## Pt3Sb (D023, I4/mmm, Z = 4)
Lab-measured results
volume of the conventional unit cell: 263.3 Å³, or 16.46 Å³ per atom

## MgO (Fm-3m, 8 atoms per cell, diffraction)
Lab-measured results
volume of the conventional unit cell: 74.94 Å³, or 9.37 Å³ per atom

## PH4Br (tetragonal, P4/nmm, Z = 2)
Lab-measured results
volume of the conventional unit cell: 159.8 Å³, or 13.32 Å³ per atom

## NaBF4 (Cmcm, 24 atoms per cell, diffraction)
Lab-measured results
volume of the conventional unit cell: 290.8 Å³, or 12.11 Å³ per atom

## LiMgN (Pnma, 12 atoms per cell, powder)
Lab-measured results
volume of the conventional unit cell: 125.9 Å³, or 10.49 Å³ per atom

## TaMn2 (C14, P63/mmc, 12 atoms per cell)
Lab-measured results
volume of the conventional unit cell: 162.7 Å³, or 13.56 Å³ per atom

## Pt (fcc, Fm-3m, 4 atoms per cell, 293 K)
Lab-measured results
volume of the conventional unit cell: 60.74 Å³, or 15.19 Å³ per atom

## KFe2As2 (ThCr2Si2-type tetragonal (122-type), I4/mmm, 10 atoms per cell, powder)
Lab-measured results
volume of the conventional unit cell: 204.2 Å³, or 20.42 Å³ per atom

## C9H5F4 (P-1, Z = 2, 100 K, diffraction)
Lab-measured results
volume of the conventional unit cell: 381.7 Å³, or 10.60 Å³ per atom

## UBe13 (Fm-3c, Z = 8, diffraction)
Lab-measured results
volume of the conventional unit cell: 1083 Å³, or 9.67 Å³ per atom

## Rb2Ag2GeS4 (C2/c, 36 atoms per cell, 296 K, diffraction)
Lab-measured results
volume of the conventional unit cell: 938.3 Å³, or 26.06 Å³ per atom

## C5H4Cl2Cu3N3 (P21/m, Z = 2, 293 K, diffraction)
Lab-measured results
volume of the conventional unit cell: 435.4 Å³, or 12.80 Å³ per atom

## C20H19NO4S (P1, 45 atoms per cell, 153 K, diffraction)
Lab-measured results
volume of the conventional unit cell: 446.5 Å³, or 9.92 Å³ per atom

## PrN (Fm-3m, 8 atoms per cell)
Lab-measured results
volume of the conventional unit cell: 138.2 Å³, or 17.27 Å³ per atom

## Bi2Pt (α cP12, Pa-3, 12 atoms per cell)
Lab-measured results
volume of the conventional unit cell: 299.4 Å³, or 24.95 Å³ per atom

## H4WN2O3 (P3221, Z = 3, 100 K, diffraction)
Lab-measured results
volume of the conventional unit cell: 268.9 Å³, or 8.96 Å³ per atom

## KCoC4O4 (C2/c, Z = 8, diffraction)
Lab-measured results
volume of the conventional unit cell: 1427 Å³, or 17.84 Å³ per atom

## BiI (C2/m, 16 atoms per cell, diffraction)
Lab-measured results
volume of the conventional unit cell: 636.5 Å³, or 39.78 Å³ per atom

## NaC5ON6H5 (P21/c, 72 atoms per cell, 100 K, diffraction)
Lab-measured results
volume of the conventional unit cell: 750.7 Å³, or 10.43 Å³ per atom

## Li2Si2O5 (Pbcn, Z = 4, diffraction)
Lab-measured results
volume of the conventional unit cell: 398.2 Å³, or 11.06 Å³ per atom

## RbPrS2 (R-3m, hexagonal axes, Z = 3)
Lab-measured results
volume of the conventional unit cell: 353.3 Å³, or 29.44 Å³ per atom

## Al (fcc, Fm-3m, 4 atoms per cell, 298 K)
Lab-measured results
volume of the conventional unit cell: 65.94 Å³, or 16.48 Å³ per atom

## Si2Ni (Fm-3m, Z = 4, diffraction)
Lab-measured results
volume of the conventional unit cell: 158 Å³, or 13.17 Å³ per atom

## Mo3S4 (R-3, hexagonal axes, 42 atoms per cell, diffraction)
Lab-measured results
volume of the conventional unit cell: 797.5 Å³, or 18.99 Å³ per atom